{"compound": "D022 titanium trialuminide", "system": "ε_biax = +0.75% in the (001) plane", "method": "SevenNet-l3i5 (machine-learned potential)", "lowest optical phonon at the zone centre (negative if imaginary) [cm⁻¹]": 172.9}
{"compound": "CaGaAlS4", "space_group": "I-4, No. 82", "method": "r²SCAN", "largest coupling of a longitudinal thickness vibration [%]": 7.8, "largest longitudinal piezoelectric strain coefficient [pC/N]": 21.3, "largest longitudinal piezoelectric stress coefficient [C/m²]": 0.66, "largest transverse coefficient e31,f of a clamped film [C/m²]": 1.17, "largest longitudinal piezoelectric voltage coefficient [mV m/N]": 192.3, "largest harvesting figure e31,f²/ε [GPa]": 13.1}
{"compound": "GdPd4AgCd4", "space_group": "P4/m, No. 83", "method": "r²SCAN", "volume [Å³ per atom]": 18.2}
{"compound": "InB3N4", "space_group": "P-43m, No. 215", "system": "ε_biax = -0.75% in the (001) plane", "method": "GGA-PBEsol", "calculated smallest direct gap [eV]": 3.340}
{"compound": "Ba2H3I", "space_group": "P-3m1, No. 164", "method": "r²SCAN", "formation energy [eV per atom]": -1.06}
{"compound": "Sr4P3", "space_group": "I-43d", "method": "r²SCAN", "formation energy [eV per atom]": -1.22}
{"compound": "Si2CO2", "space_group": "I-4m2, No. 119", "system": "freestanding sheet, 1L nanosheet", "method": "revPBE+D3(BJ)", "cleavage energy [J/m²]": 0.51}
{"compound": "CdMnV2O6", "space_group": "P21/m", "method": "PBE+U", "magnetic moment [μB per atom]": 0.70}
{"compound": "half-Heusler ScNiSb", "space_group": "F-43m, No. 216", "method": "GGA-PBEsol", "lowest optical phonon at the zone centre (negative if imaginary) [cm⁻¹]": 204.7, "mean lattice thermal conductivity at 300 K [W/(m K)]": 15.19, "mean lattice thermal conductivity at 300 K with a single isotope of each element [W/(m K)]": 15.67, "experiment": "thermal conductivity = 8.1 W/(m K) (295 K, measured total)"}
{"compound": "Ba2N", "space_group": "R-3m", "system": "(11-20) surface, 9.9 Å film", "method": "rev-vdW-DF2", "remark": "doubtful: it includes the strain energy of another functional's geometry", "surface energy [J/m²]": 0.37}
{"compound": "HfGe2", "space_group": "Cmcm", "method": "GGA-PBE", "shear modulus [GPa]": 67, "Young's modulus [GPa]": 167}
{"compound": "Ti3Ge", "space_group": "Cmcm, No. 63", "system": "spin polarization neglected", "method": "r²SCAN", "density [g/cm³]": 5.38, "cohesive energy [eV/atom]": 4.92, "states at Fermi level [per eV per atom]": 0.96}
{"compound": "(11-20)-oriented SrZn2N2 surface", "space_group": "P-3m1, No. 164", "system": "thickness t = 3.6 Å", "method": "PBE+D3", "surface electron affinity [eV]": 2.62}
{"compound": "La3CuZn2Sn3", "space_group": "P-62m, No. 189", "method": "r²SCAN", "magnetic moment [μB per atom]": 0.10}
{"compound": "wurtzite boron phosphide", "space_group": "P63mc, No. 186", "system": "under 8 GPa", "method": "GFN1-xTB (tight binding)", "volume [Å³ per atom]": 11.5, "experiment": "BP (F-43m) at ambient pressure: volume = 11.68 Å³/atom (diffraction)"}
{"compound": "alpha-magnesium antimonide", "system": "under 1 GPa", "method": "PBE0@PBE", "calculated band gap [eV]": 1.15, "experiment": "Mg3Sb2 (P-3m1) at ambient pressure: band gap = 0.82 eV (0 K)"}